With r²SCAN, we obtain for TiZr3Sb2P2 in P3m1, #156 a unscreened plasma energy of free electrons of 2.33 eV, a least unscreened plasma energy over polarisations of 2.02 eV, a lowest plasmon of 18.16 eV, a sunlight absorbed by an opaque piece of 48 %, a daylight through a 10 nm film of 27 % and a width of hyperbolic range of 0.00 eV.

Calculations on Zn2Mg2S3Te in Cmmm, #65 with AM05 yield a lowest optical phonon at the zone centre (negative if imaginary) of -94.00 cm⁻¹.

With r2SCAN+rVV10 with HSE06 band edges, we obtain for a film of InGaN2(010) (Pmc2_1) [wurtzite (10-10)] on ScAl3N4(010) (Cm) [wurtzite (11-20)] a valence offset (film less substrate) of 0.421 eV and a conduction offset (film less substrate) of -3.02 eV.

With HSE06, we obtain for C18H10F8 in P-1, #2 a computed least direct gap of 2.78 eV and a computed band gap with spin-orbit coupling of 2.72 eV.

Calculations on Al2Cd3MgNa2Te8 in P-4, #81 with Meep, on r2SCAN with the gap of HSE06 yield a wire-grid transmittance at 248 nm of 41 %.

Calculations on galena (PbS) in Fm-3m, #225 (-2% biaxial strain in the (111) plane) with PET-OMAD-S (machine-learned potential) yield a volume of 25.3 Å³ per atom. Measurements on unstrained PbS (Fm-3m) find a volume of 26.15 Å³/atom (diffraction).

With r²SCAN, we obtain for AgPd6Rh in P4/mmm, #123 (remark: metallic, and in good metals electrons carry most of the heat) a bulk over shear modulus of 2.77, a longitudinal sound speed of 4.73 km/s, a transverse sound speed of 2.34 km/s, a mean sound speed of 2.62 km/s, a Debye temperature of 316 K and a minimum lattice thermal conductivity of 0.86 W/(m K).

Calculations on MnGa2AlSe6 in C2/c with r²SCAN yield a magnetisation of 0.21 T and a spin polarisation at Fermi level of 100 %.

Calculations on Sn2LiLu in P4/nmm, #129 (on the lattice of LuZnSn2) with PET-OMAD-S (machine-learned potential) yield an elastic constant C44 of 33.69 GPa, a Poisson's ratio (Hill average) of 0.289, a longitudinal speed of sound in a polycrystal of 3.444 km/s, a transverse speed of sound in a polycrystal of 1.875 km/s and an elastic Debye temperature of 223.1 K.

Calculations on CsLiPuO3 in P21/m with r2SCAN+U yield a site moments (Pu) of 3.50 μB.

Calculations on CuAgYTe3 in P2_1/m, #11 with r2SCAN+rVV10 yield a band centre from the Fermi level (filled shells, Te 5s) of -11.17 eV, an electrons per atom (filled shells, Te 5p) of 4.6 and a band centre from the Fermi level (filled shells, Te 5p) of -2.68 eV.

Calculations on Zn3CdTe4 (210) in P-43m, #215 (outermost layer a half-occupied layer of Zn, subsurface Te) with r2SCAN+rVV10 yield a filled surface states above valence top of 0.47 eV and a tensile surface stress averaged over directions of 0.1 N/m.

Calculations on CoV4Nb in F-43m, #216 with rev-vdW-DF2 yield a net moment of 0.23 μB per atom.

Calculations on Mo2Cs3Cl9 in P6_3/mmc, #194 (at 300 K) with r2SCAN+U+rVV10 yield a lattice thermal conductivity within one 100 nm grain (a) of 0.50 W/(m K), a lattice thermal conductivity within one 100 nm grain (b) of 0.50 W/(m K) and a lattice thermal conductivity within one 100 nm grain (c) of 0.48 W/(m K).

Calculations on SnZn2Sr6 in Immm, #71 with r²SCAN yield a volume of 38.0 Å³ per atom.

With r²SCAN, we obtain for a single copper impurity atom in VTaB2 in Pmc2_1, #26 a heat of solution of Cu of 1.97 eV, a heat of solution of Cu at saturation of 1.97 eV, a change of volume by one atom of Cu of 0.4 Å³ and an excess of the heat at saturation over that from the element of 0.00 eV.